DFT results

PBEsol run on scandium gallium aluminum nitride ScGaAl2N4 (Cmmm, #65), biaxial ε∥ = +1%, (100) plane finished: calculated energy band gap = 2.09 eV
AK13 run on NaAsS2 (Pm, #6) finished: calculated energy band gap = 0.83 eV; vs experiment: NaAsS2 (P21/c): band gap 2.23 eV
GW (G0W0@r2SCAN) run on calcium lanthanum niobium oxide Ca2LaNbO6 (R3, #146) finished: calculated energy band gap = 5.90 eV
HSE06 run on Ti3Pt2CuInSn2 (Imm2, #44) finished: calculated energy band gap = 0.70 eV